Simulation summary

When La₆Sn₂SbTe₃ (C2/m, No. 12) is calculated with r2SCAN+rVV10, the energy above hull is 5 meV/atom, the cohesive energy is 5.09 eV/atom, the states at Fermi level is 0.24 per eV per atom, the unenhanced Sommerfeld coefficient is 7.0 mJ/(mol K²), the density is 6.26 g/cm³ and the formation energy with spin-orbit coupling is -1.535 eV/atom.
When AuSi (C2/m) is calculated with DFT-r2SCAN, the energy above hull is 27 meV/atom, the cohesive energy is 4.03 eV/atom, the states at Fermi level is 0.16 per eV per atom, the unenhanced Sommerfeld coefficient is 0.76 mJ/(mol K²), the density is 9.80 g/cm³ and the formation energy with spin-orbit coupling is 0.003 eV/atom.
We ran PBEsol+DMFT on Ti₂W₂CoAl₇ (Imm2, No. 44) and found that its electronic heat capacity coefficient γ is 25.01 mJ/(mol K²).
We ran PBEsol+DMFT on Zr5RuCo4 (P4/mmm) and found that its electronic heat capacity coefficient γ is 43.38 mJ/(mol K²).
When Ba₃In₂Sb₄ (C2/m, No. 12) is calculated with r2SCAN+rVV10, the energy above hull is 36 meV/atom, the cohesive energy is 3.48 eV/atom, the states at Fermi level is 0.11 per eV per atom, the unenhanced Sommerfeld coefficient is 2.34 mJ/(mol K²), the density is 5.73 g/cm³ and the formation energy with spin-orbit coupling is -0.912 eV/atom.
When glassy Zn₃₉.₁Mg₅.₄Ga₄.₄O₅₁.₁ is calculated with r2SCAN+rVV10 (remark: a learned potential made the glass), the vibrational entropy at 300 K is 2.72 k_B per atom and the zero-point energy is 60.2 meV/atom.
We ran PBEsol+DMFT on the (11-20) surface of TaNb2VN4 (P-6m2) (4.3 Å film) and found that its electronic heat capacity coefficient γ is 18.168 mJ/(mol K²).
We ran PBEsol+DMFT on Ba₂Cu₃S₅ (Cmmm, No. 65) (+3% biaxial strain in the (001) plane, other dimensions held) and found that its electronic heat capacity coefficient γ is 10.07 mJ/(mol K²).
When SrPdGa (Pnma) is calculated with DFT-r2SCAN, the energy above hull is 43 meV/atom, the cohesive energy is 3.59 eV/atom, the states at Fermi level is 0.59 per eV per atom, the unenhanced Sommerfeld coefficient is 4.17 mJ/(mol K²) and the density is 6.54 g/cm³.
We ran PBEsol+DMFT on WTi4C5 (I4/m) and found that its electronic heat capacity coefficient γ is 6.82 mJ/(mol K²).
When zinc-blende mercury(II) selenide (HgSe) (F4̄3m, No. 216) is calculated with r2SCAN+rVV10, the energy above hull is 24 meV/atom, the cohesive energy is 1.95 eV/atom, the states at Fermi level is 0.007 per eV per atom, the unenhanced Sommerfeld coefficient is 0.036 mJ/(mol K²), the density is 8.00 g/cm³ and the formation energy with spin-orbit coupling is -0.242 eV/atom. In experiments on it, the cohesive energy is 1.82 eV per atom (298 K), the density is 8.25 g/cm³ (sphalerite) and the formation enthalpy is -57.011 kJ/mol (α, 298 K).
We ran PET-OMAD-S (machine-learned potential) on Sc₂SbTe (P4/mmm, No. 123) and found that its entropy at 298.15 K is 142.92 J/(mol K).
When a TiCo₆Si₆(101̄1) slab (P6/mmm, No. 191) (7.3 Å film) is calculated with PBEsol+DMFT, the electronic heat capacity coefficient γ is 50.71 mJ/(mol K²).
When Mo6Fe7 (R-3m) is calculated with DFT-r2SCAN, the energy above hull is 129 meV/atom, the cohesive energy is 4.98 eV/atom, the states at Fermi level is 0.95 per eV per atom, the unenhanced Sommerfeld coefficient is 29.1 mJ/(mol K²) and the density is 9.29 g/cm³.
When TiNbAu (P4/nmm, No. 129) is calculated with PBEsol+DMFT, the electronic heat capacity coefficient γ is 7.527 mJ/(mol K²).
When Ca₃Y₄S₈ (C2/m, No. 12) is calculated with DFT-r2SCAN, the energy above hull is 21 meV/atom, the cohesive energy is 5.48 eV/atom, the states at Fermi level is 0.23 per eV per atom, the unenhanced Sommerfeld coefficient is 8.2 mJ/(mol K²) and the density is 3.49 g/cm³.
When telluronevskite (Bi₃TeSe₂) (P3̄m1, No. 164) is calculated with r2SCAN+rVV10, the vibrational entropy (50 K) is 64.2 J/(mol K), the vibrational entropy (100 K) is 141.0 J/(mol K), the vibrational entropy (200 K) is 235.8 J/(mol K), the vibrational entropy (298 K) is 294.0 J/(mol K), the vibrational entropy (600 K) is 397.8 J/(mol K) and the vibrational entropy (1000 K) is 474.0 J/(mol K).
When YZn₃Ru₂ (Cmmm, No. 65) (on the lattice of YZn3Co2) is calculated with PBEsol+DMFT, the electronic heat capacity coefficient γ is 7.524 mJ/(mol K²).
We ran DFT-r2SCAN on Sc₆Ni₅Ag (Cmmm, No. 65) and found that its energy above hull is 25 meV/atom, its cohesive energy is 4.60 eV/atom, its states at Fermi level is 0.68 per eV per atom, its unenhanced Sommerfeld coefficient is 19.1 mJ/(mol K²) and its density is 5.69 g/cm³.
We ran DFT-r2SCAN on Ni₂AgSi₄ (R3̄m, No. 166) and found that its energy above hull is 57 meV/atom, its cohesive energy is 4.65 eV/atom, its states at Fermi level is 0.22 per eV per atom, its unenhanced Sommerfeld coefficient is 3.64 mJ/(mol K²) and its density is 5.64 g/cm³.
When Ti4Si3Ge (C2/m) is calculated with PBEsol+DMFT, the electronic heat capacity coefficient γ is 11.128 mJ/(mol K²).
We ran DFT-r2SCAN on Ba₂Zn₄In₃Ge (P4̄m2, No. 115) and found that its energy above hull is 79 meV/atom, its cohesive energy is 2.47 eV/atom, its states at Fermi level is 0.44 per eV per atom, its unenhanced Sommerfeld coefficient is 10.4 mJ/(mol K²) and its density is 6.41 g/cm³.
We ran DFT-r2SCAN on RhGe (Pnma) and found that its superconducting gap is 0.33 meV, its gap spread is 69 %, its London penetration depth is 60 nm, its coherence length is 180 nm, its Sommerfeld coefficient with phonon enhancement is 3.5 mJ/(K² mol of formula units) and its states of both spins at Fermi level is 0.45 per eV per atom. When it is measured, the Sommerfeld coefficient is 3.54 mJ/(mol K²) (below 6 K, from the heat capacity, on a polycrystal).
When CoSn₃ co-doped with Fe (3 of 8 Co sites) and Zn (10 of 24 Sn sites) is calculated with DFT-r2SCAN (remark: it fails the test of stability), the volume change on forming from the elements is 1.94 %, the heat of formation is 0.0563 eV/atom and the energy above competing phases is 0.12 eV/atom.
When Ti₂V₄Ga₃C₃ (C2/c, No. 15) is calculated with DFT-r2SCAN, the energy above hull is 0.0 meV/atom, the cohesive energy is 5.64 eV/atom, the states at Fermi level is 0.43 per eV per atom, the unenhanced Sommerfeld coefficient is 12.2 mJ/(mol K²) and the density is 6.14 g/cm³.
We ran DFT-r2SCAN on Cu₂AlSe₂S (Cc, No. 9) and found that its energy above hull is 18 meV/atom, its cohesive energy is 3.86 eV/atom, its states at Fermi level is 0.53 per eV per atom, its unenhanced Sommerfeld coefficient is 7.50 mJ/(mol K²) and its density is 4.73 g/cm³.
We ran r2SCAN+U on TmCoO3 (Pnma) and found that its vibrational entropy (50 K) is 5.0 J/(mol K), its vibrational entropy (100 K) is 19.5 J/(mol K), its vibrational entropy (200 K) is 54.0 J/(mol K), its vibrational entropy (298 K) is 86.5 J/(mol K), its vibrational entropy (600 K) is 160.0 J/(mol K) and its vibrational entropy (1000 K) is 220.5 J/(mol K).
When MoSi2-type FeAl2 (I4/mmm) is calculated with PBEsol+DMFT, the electronic heat capacity coefficient γ is 0.456 mJ/(mol K²).
We ran DFT-PBEsol on ordered Ga₀.₂Al₀.₈Sb (I4̄m2, No. 119) and found that its lowest optical phonon at the zone centre (negative if imaginary) is 46.83 cm⁻¹, its mean linear thermal expansion coefficient at 300 K is 3.550 10⁻⁶/K, its mean Grüneisen parameter at 300 K is 0.434, its heat capacity at constant pressure at 300 K is 46.00 J/(mol K) and its entropy at 298.15 K is 70.32 J/(mol K).
When Hf₄C₂BiAs (P6̄m2, No. 187) is calculated with DFT-r2SCAN, the energy above hull is 50 meV/atom, the cohesive energy is 6.61 eV/atom, the states at Fermi level is 0.39 per eV per atom, the unenhanced Sommerfeld coefficient is 7.44 mJ/(mol K²), the density is 12.49 g/cm³ and the formation energy with spin-orbit coupling is -0.878 eV/atom.
We ran PBEsol+DMFT on NiAuSn₂ (P3̄m1, No. 164) and found that its electronic heat capacity coefficient γ is 4.764 mJ/(mol K²).
When BaNb₂O₆ (barium metaniobate) (R3m, No. 160) is calculated with r2SCAN, harmonic, at constant volume, the harmonic heat capacity at 298 K by r2SCAN is 176.4 J/(mol K).